{"formula": "marcasite FeTe2", "sg": "Pnnm", "case": "element: Te", "xc": "r2SCAN+rVV10, harmonic", "lowest optical phonon at Γ (negative if imaginary) by r2SCAN [cm⁻¹]": 117, "highest phonon at Γ without the LO shift by r2SCAN [cm⁻¹]": 276, "lowest phonon among the waves that double the cell (negative if imaginary) by r2SCAN [cm⁻¹]": 71, "most imaginary phonon (negative, or 0 if there is none) by r2SCAN [cm⁻¹]": 0, "top of the phonon spectrum by r2SCAN [cm⁻¹]": 314, "mean phonon frequency by r2SCAN [cm⁻¹]": 180}
{"formula": "SrMnGe2O6", "sg": "C2/c", "xc": "r2SCAN+U", "formation energy [eV per atom]": -2.32}
{"formula": "CeFeNi₄", "sg": "Cmmm", "xc": "DFT-r2SCAN", "magnetic moment [μB per atom]": 0.58, "lab value": "CeFeNi4 (P6/mmm): saturation moment per atom = 0.503 μB"}
{"formula": "NaLiB12C2", "sg": "Pm", "xc": "DFT-r2SCAN", "remark": "without LO-TO splitting", "highest zone-center phonon [cm⁻¹]": 1484}
{"formula": "silver thiocyanate (AgSCN)", "sg": "R3m", "xc": "DFT-r2SCAN", "formation energy [eV per atom]": 0.24, "lab value": "AgSCN (thiocyanate, C2/c): formation enthalpy = 21 kcal/mol (298 K)"}
{"formula": "Pr₃MnBi₅", "sg": "P6₃/mcm", "case": "double counting: fixed, kelvin: 600", "xc": "PBEsol+DMFT at 600 K with a fixed double counting", "remark": "4f levels left out", "magnetic ions' share of the states at the poorer edge of the gap by DMFT, taken as 0 if there is no gap or a wide band sets it [%]": 0.0}
{"formula": "rocksalt niobium carbide", "sg": "Fm3̄m", "case": "-0.75% uniaxial strain along [001]", "xc": "DFT-r2SCAN", "density of states within about 0.2 eV of the Fermi level [states/eV per atom]": 0.353, "mean Fermi velocity [10⁵ m/s]": 8.470, "Drude plasma energy (mean over directions) [eV]": 7.689, "Drude plasma energy (in the basal plane) [eV]": 7.665, "Drude plasma energy (along c) [eV]": 7.736, "resistivity times mean free path, ρλ (mean over directions) [10⁻¹⁶ Ω m²]": 7.143}
{"formula": "NaV₂F₆", "sg": "P4₂nm", "xc": "r2SCAN+U", "density [g/cm³]": 3.57}
{"formula": "ZrWAl₆", "sg": "P4/mmm", "xc": "EAM (force field)", "remark": "doubtful: it relaxed to a cell whose proportions differ from the given one's by over 8%", "lowest optical phonon at the zone centre (negative if imaginary) [cm⁻¹]": 58.17}
{"formula": "NaAlSe₂", "sg": "I4/mcm", "xc": "DFT-r2SCAN", "calculated band gap [eV]": 2.99}
{"formula": "LaIrSbO", "sg": "P4/nmm", "xc": "DFT-r2SCAN", "density [g/cm³]": 9.68, "energy above competing phases [meV/atom]": 9, "cohesive energy [eV/atom]": 6.03, "states at Fermi level [per eV per atom]": 0.31}
{"formula": "ordered Ta₀.₃₇₅Nb₀.₆₂₅N", "sg": "Imm2", "case": "-2.4% uniaxial strain along [001]", "xc": "DFT-PBE", "lattice constant a [Å]": 3.001, "lattice constant b [Å]": 22.46, "lattice constant c [Å]": 5.033, "density [g/cm³]": 10.96, "mean distance to the nearest neighbour [Å]": 2.189, "shortest distance from Nb to its first shell of neighbours [Å]": 2.194}
{"formula": "ScSbTe3", "case": "sheet, two layers, turned 180°, Te over Te", "xc": "DFT (LDA)", "binding energy of the two layers [J/m²]": 0.164}
{"formula": "La2SnTe3", "sg": "Pccm", "xc": "HSEsol", "calculated band gap [eV]": 0.00}
{"formula": "RuOs₃Si₄", "sg": "R3", "xc": "DFT-r2SCAN", "electronic permittivity": 23.50, "lowest optical vibration at Γ [cm⁻¹]": 130, "highest vibration at Γ, with the longitudinal shift [cm⁻¹]": 499}
{"formula": "potassium hexaiodotellurate (K₂TeI₆)", "sg": "I4/m", "xc": "DFT-HSE06", "calculated band gap [eV]": 2.14, "lab value": "K2TeI6 (P21/c): optical gap = 1.38 eV (optical)"}
{"formula": "LiTlSb", "sg": "F4̄3m", "xc": "DFT-r2SCAN", "formation energy [eV per atom]": -0.22}
{"formula": "CsCl-type ruthenium monosilicide", "sg": "Pm3̄m", "xc": "DFT-PBE", "density [g/cm³]": 8.47, "energy above competing phases [meV/atom]": 7, "cohesive energy [eV/atom]": 6.29, "states at Fermi level [per eV per atom]": 0.135, "lab value": "density = 8.5 g/cm³ (β, B2)"}
{"formula": "Sr₂MgO₂F₂", "sg": "I4/mmm", "xc": "DFT-r2SCAN", "volume [Å³ per atom]": 14.3}
{"formula": "hexagonal sodium phosphide", "sg": "P6₃/mmc", "case": "+1% biaxial strain in the (0001) plane", "xc": "PBEsol+D3(BJ)", "energy relative to the unstrained cell [meV/atom]": 1.115, "mean in-plane stress, positive in tension [GPa]": 0.822}
{"formula": "CF-type monocalcium aluminate", "xc": "DFT-HSE06", "formation energy [eV per atom]": -3.12, "lab value": "CaAl2O4 (P21/c): formation enthalpy = -2323 kJ/mol (298 K)"}
{"formula": "yttrium fluoride (YF₃)", "sg": "P6₃/m", "xc": "DFT-r2SCAN", "density [g/cm³]": 4.54, "cohesive energy [eV/atom]": 6.16, "lab value": "YF3 (Pnma): cohesive energy = 6.14 eV per atom (heats of formation); YF3 (orthorhombic, Pnma): density = 5 g/cm³"}
{"formula": "Rb₂CuMnCl₆", "sg": "I4/mmm", "xc": "r2SCAN+rVV10", "formation energy [eV per atom]": -1.73}
{"formula": "Ta₂Fe₃Co", "sg": "P6₃/mmc", "xc": "DFT-PBE", "volume [Å³ per atom]": 12.9}